DFT results

Calculations on Rb₂Ni(H₂P₂O₇)₂·2H₂O [P1̄] with r2SCAN+U yield a cell volume per atom of 11.8 Å^3/atom.
Calculations on Zr3Ti6CN2 [C2/m] with TM yield a cell volume per atom of 15.3 Å^3/atom.
With PET-OMat-S (machine-learned potential), we obtain for MgNiPdAl [I4/mmm] a cell volume per atom of 14.3 Å^3/atom.
Calculations on Cd3Mg5S6Se2 [P3m1] with PBEsol yield a cell volume per atom of 24.2 Å^3/atom.
With r2SCAN, we obtain for RbBa2Bi2O7 [I4mm] a cell volume per atom of 17.2 Å^3/atom.
With MACE-MPA-0 (machine-learned potential), we obtain for MgSc₂ZrO [P4/mmm] a cell volume per atom of 18.6 Å^3/atom.
With SCAN+rVV10, we obtain for LiNbSe₃ [R3c] a cell volume per atom of 22.1 Å^3/atom.
With HSE03, we obtain for ZrPt8 [I4/mmm] a cell volume per atom of 15.6 Å^3/atom.
Calculations on Hf₅BN₄ [I4/m] (at 6 gigapascals) with r2SCAN+SOC yield a cell volume per atom of 11.7 Å^3/atom.
Calculations on TiNi₆Al [P4/mmm] with r2SCAN yield a cell volume per atom of 11.2 Å^3/atom.
With r2SCAN, we obtain for Sm₂TcAl₃ [P6₃/mmc] a cell volume per atom of 20.2 Å^3/atom.
With r2SCAN+rVV10, we obtain for AuAlS₂ [R3̄m] a cell volume per atom of 19.1 Å^3/atom.
Calculations on AgCuAl₃ [I4mm] with PET-OMat-S (machine-learned potential) yield a cell volume per atom of 15.4 Å^3/atom.
Calculations on GdC2 [I4/mmm] with PBE0 yield a cell volume per atom of 14.5 Å^3/atom.
With PET-OMat-S+D3(BJ) (machine-learned potential), we obtain for La₄Ti₃O₁₂ [R3̄] (at 3 gigapascals) a cell volume per atom of 12.1 Å^3/atom. Measurements on La4Ti3O12 (R-3) at ambient pressure find a volume of 12.33 Å³/atom (diffraction).
Calculations on Ti₂PtGa [P4/mmm] with r2SCAN yield a cell volume per atom of 15.5 Å^3/atom.
With HSE06, we obtain for Ba₄OCl₆ [P6₃mc] a cell volume per atom of 30.2 Å^3/atom. Experimentally, it has a volume of 29.31 Å³/atom (diffraction).
Calculations on Sr2CaBr6 [C2/m] (-1.5% uniaxial strain along [001]) with HSE06+D3 yield a cell volume per atom of 34.3 Å^3/atom.
With AM05, we obtain for Ag3BiO4 [P-43m] a cell volume per atom of 17.2 Å^3/atom.
With PBEsol, we obtain for Cu₆InSn [Fm3̄m] a cell volume per atom of 13.7 Å^3/atom.
With r2SCAN, we obtain for BaAgSF [P4/nmm] a cell volume per atom of 21.1 Å^3/atom.
Calculations on Si5C2Ge3 [R3m] (at 2 GPa) with r2SCAN+SOC yield a cell volume per atom of 16.3 Å^3/atom.
With r2SCAN+rVV10, we obtain for AgAuRu₂Se₅ [P2₁/c] a cell volume per atom of 19.1 Å^3/atom.
Calculations on TaNbW₆ [Amm2] with PET-OMAD-S (machine-learned potential) yield a cell volume per atom of 16.1 Å^3/atom.
Calculations on Mg₂SnI₆ [C2/m] with r2SCAN+rVV10 yield a cell volume per atom of 36.8 Å^3/atom.
With r2SCAN+rVV10, we obtain for Y₂LuAlO [P4/mmm] (at 15 gigapascals) a cell volume per atom of 17.9 Å^3/atom.
Calculations on NbVC₂ [P4/mmm] (superlattice with 1/1 periodicity) with MS2 yield a cell volume per atom of 10.2 Å^3/atom.
Calculations on Mn7Pd9 [I4/mmm] with r2SCAN yield a cell volume per atom of 14.8 Å^3/atom.
Calculations on Na₃Sr(O₂)₄ [Fmmm] with r2SCAN yield a cell volume per atom of 13.4 Å^3/atom.
With PET-OMat-S (machine-learned potential), we obtain for Ti₅Mo [P4/mmm] a cell volume per atom of 17.0 Å^3/atom.
Calculations on CdZn₅S₆ [R3] (uniaxial strain ∥ [112̄0]: +3%) with r2SCAN yield a cell volume per atom of 20.7 Å^3/atom.
With PBEsol, we obtain for K₂HgF₆ [Fm3̄m] a cell volume per atom of 16.3 Å^3/atom.